DFT results

Task: estimate the DFT-PBEsol result for a (001)-oriented surface of Ti2GaAl4Ge (Cmmm).
Answer: work function 4.13 eV

Q: What does HSE06 + SOC give for orthorhombic SiP (Cmc2_1)?
A: The undoped Seebeck coefficient (900 K) is -631 μV/K.

Q: What does r2SCAN+rVV10 give for TaN (11-20) [P-62m] on a Ba3In2O6 (001) substrate?
A: The shortest distance across is 1.86 Å.

Q: What does rev-vdW-DF2 give for CaPb2BiAuS5 (Cm)?
A: The volume is 25.3 Å³/atom.

Q: What does hybrid DFT (HSE06) give for a Sn dopant on a Ti site in a-O0.6667Ti0.3333 (mean value for the sites sampled) (remark: this method missed its lab check; a learned potential made the glass; only 1 of 6 sites gave a value)?
A: The vertical level above valence band (charge +1 to 0) is 2.85 eV and the vertical level below conduction band (charge +1 to 0) is 1.42 eV.

Task: estimate the hybrid DFT (HSE06) result for MgFeF6 (P-1).
Answer: electronic permittivity 2.57, refractive index 1.60, birefringence 0.095, reflectance below the gap 0.054 and electronic polarisability 7.87 Å³ per formula unit

Q: What does DFT (r2SCAN) give for Ba5ScNb15O23F2 (I4mm)?
A: The net moment is 0.00 μB/atom.

Q: What does DFT (r2SCAN) give for a (01-15)-oriented surface of ordered Hf0.75Zr0.25N (R-3m)?
A: The surface energy is 1.91 J/m2.

Q: What does r2SCAN shifted to the HSE06 gap give for RbCuCl3 (C2/c)?
A: The refractive index at 589 nm (at 44° from a) is 1.76, the refractive index at 589 nm (at 8° from b) is 1.85 and the refractive index at 589 nm (at 43° from c) is 1.94.

Task: estimate the DFT (r2SCAN) result for BaAl2Si2O8 (P2_1/c).
Answer: isochoric specific heat at 298 K 0.557 J/(g K)

Task: estimate the r2SCAN+rVV10 result for NaAgIn2Se4 (P2/m).
Answer: lattice thermal conductivity along a at 300 K by the Boltzmann equation in r2SCAN 0.85 W/(m K), lattice thermal conductivity along b at 300 K by the Boltzmann equation in r2SCAN 1.09 W/(m K), lattice thermal conductivity along c at 300 K by the Boltzmann equation in r2SCAN 0.74 W/(m K), free path beyond which half of the heat is carried at 300 K by the Boltzmann equation in r2SCAN 1.3 nm, mean lattice thermal conductivity with one isotope of each element at 300 K by the Boltzmann equation in r2SCAN 0.88 W/(m K) and share of the heat-carrying phonons' scattering that is by four-phonon collisions at 300 K by the Boltzmann equation in r2SCAN 22.8 %

Task: estimate the DFT-PBEsol result for ScAgSe2 (P-42_1m).
Answer: energy of formation -1.08 eV/atom

Task: estimate the DD-PBE0 result for Rb5H4Cl (Immm).
Answer: calculated smallest direct gap 5.988 eV

Q: What does hybrid DFT (HSE06) give for Sr3Al2Sn3 (Cmcm)?
A: The calculated band gap is 0.00 eV.

Q: What does DFT (r2SCAN) give for AgBiS2 (Pnma)?
A: The density is 6.26 g/cm³, the energy above competing phases is 21 meV/atom and the cohesive energy is 3.06 eV/atom.
As measured, AgBiS2 (matildite, P-3m1) has a density of 6.9 g/cm³.

Task: estimate the DFT (r2SCAN) result for Sr2AuZn3 (Fmmm).
Answer: elastic constant (C11) 47.5 GPa, elastic constant (C12) 29.9 GPa, elastic constant (C13) 31.1 GPa, elastic constant (C22) 78.0 GPa, elastic constant (C23) 47.8 GPa and elastic constant (C33) 77.8 GPa

Q: What does DFT (r2SCAN) give for La2CuS4 (P2_1/m)?
A: The volume is 22.0 Å³/atom.
In experiments on La2CuS4 (P21/c), the volume is 21.90 Å³/atom (diffraction).

Q: What does r2SCAN+rVV10 give for CsCuTe (C2/m)?
A: The distance to the next valence band is 0.69 eV.

Task: estimate the r2SCAN+U result for FeTa3(PO4)6 (R3).
Answer: magnetisation 0.12 T

Q: What does DFT (r2SCAN) give for Co2AuTe4 (Fd-3m)?
A: The electrons per atom (filled shells, Te 5p) is 4.2 and the band centre from the Fermi level (filled shells, Te 5p) is -3.62 eV.

Q: What does DFT (r2SCAN) give for ZnBeAlSi2BN6 (P1)?
A: The density is 3.97 g/cm³, the energy above competing phases is 100 meV/atom and the cohesive energy is 5.62 eV/atom.

Task: estimate the DD-RSH-CAM result for a Li interstitial in ZnInGaO4 (R3m).
Answer: transition level above valence band (+1/0) 4.44 eV and transition level below conduction band (+1/0) 0.03 eV

Task: estimate the r2SCAN+rVV10 result for CuIn3Sb2Te2 (P-4m2) (T/K = 600).
Answer: lattice thermal conductivity within one 100 nm grain (a) 2.0 W/(m K), lattice thermal conductivity within one 100 nm grain (b) 2.0 W/(m K) and lattice thermal conductivity within one 100 nm grain (c) 1.4 W/(m K)

Q: What does DFT (r2SCAN) give for LaAsO3 (P21/c)?
A: The elastic constant (C46) is -13.6 GPa.